Computed values

At the HSE06 hybrid DFT level, RaGa2Br8 (space group C2/m) shows a computed least direct gap of 4.25 eV, a computed band gap with spin-orbit coupling of 4.13 eV and a computed least direct gap with spin-orbit coupling of 4.13 eV.
At the HSE06 hybrid DFT level, NaMgMnCl6 (space group C2/c) shows a computed least direct gap of 1.87 eV.
At the r²SCAN+U level, KGdCuO3 (space group #12) shows a computed least direct gap of 1.90 eV.
At the HSE06 hybrid DFT level, ZnAlSbSe (space group #31) shows a computed least direct gap of 1.64 eV.
According to HSE06 hybrid DFT, Al2WO6 (space group #162) has a computed least direct gap of 4.36 eV, a density of 6.66 g/cm³ and an energy above competing phases of 71 meV/atom.
According to HSE06 hybrid DFT, CsTlHg2Se4 (space group I222) has a computed least direct gap of 2.08 eV, a computed band gap with spin-orbit coupling of 1.96 eV and a computed least direct gap with spin-orbit coupling of 2.03 eV.
According to HSE06 hybrid DFT, RbMnP3O9 (space group #146) has a computed least direct gap of 5.32 eV.
At the HSE06 hybrid DFT level, CsAg2InCl6 (space group #146) shows a computed least direct gap of 3.15 eV and a computed band gap with spin-orbit coupling of 3.02 eV.
According to HSE06 hybrid DFT, Bi2GeO4(SO4) (space group I-4) has a computed least direct gap of 4.30 eV, a computed band gap with spin-orbit coupling of 3.38 eV, a density of 7.29 g/cm³ and an energy above competing phases of 98 meV/atom.
According to HSE06 hybrid DFT, Na2AgMgBr5 (space group Cmc21) has a computed least direct gap of 3.89 eV and a computed band gap with spin-orbit coupling of 3.87 eV.
According to r2SCAN meta-GGA, PdHf2O6 (space group #150) has a computed least direct gap of 2.15 eV.
At the r²SCAN+rVV10 level, K2MgS2 (space group Ibam) shows a computed least direct gap of 3.72 eV.
According to r²SCANh, Cu2SiSe3 (space group #9) has a computed least direct gap of 1.38 eV, a computed band gap with spin-orbit coupling of 1.36 eV, a density of 5.25 g/cm³ and an energy above competing phases of -1 meV/atom. When it is measured, the density is 5.15 g/cm³ (β, monoclinic).
At the HSE06 hybrid DFT level, Zn3Ta2O8 (space group #15) shows a computed least direct gap of 5.46 eV. As measured, it has a band gap of 4.5 eV (powder, UV-Vis diffuse reflectance).
At the HSE06 hybrid DFT level, AlZrTaO6 (space group #102) shows a computed least direct gap of 4.41 eV.
At the G0W0@r²SCAN, plus r²SCAN's shift by spin-orbit coupling level, NaAsS2 (space group #14) (on the r2SCAN structure) shows a computed least direct gap of 2.52 eV. In the lab, NaAsS2 (P21/c) shows a band gap of 2.23 eV.
According to HSE06 hybrid DFT, Mg2GeI6 (space group #162) has a computed least direct gap of 3.57 eV, a computed band gap with spin-orbit coupling of 3.31 eV and a computed least direct gap with spin-orbit coupling of 3.46 eV.
According to HSE06 hybrid DFT, Nb3SIBr6 (space group #156) has a computed least direct gap of 1.58 eV, a computed band gap with spin-orbit coupling of 1.58 eV and a computed least direct gap with spin-orbit coupling of 1.58 eV.
At the r2SCAN meta-GGA level, ZnInVO4F2 (space group Pna21) shows a computed least direct gap of 3.35 eV.
At the r2SCAN meta-GGA level, SrCaMgAl3Si3P (space group #6) shows a computed least direct gap of 0.14 eV.
At the r²SCAN+U level, Zn2Al3CrO8 (space group #166) shows a computed least direct gap of 3.85 eV.
At the r2SCAN meta-GGA level, Al2S3 (space group R-3c) shows a computed least direct gap of 3.18 eV. Experimentally, Al2S3 (P61) has a band gap of 4.1 eV.
According to r2SCAN meta-GGA, CaLaAgSeS2 (space group #62) has a computed least direct gap of 1.69 eV.
According to HSE06 hybrid DFT, K2I3Cl (space group #166) has a computed least direct gap of 2.31 eV and a computed band gap with spin-orbit coupling of 1.99 eV.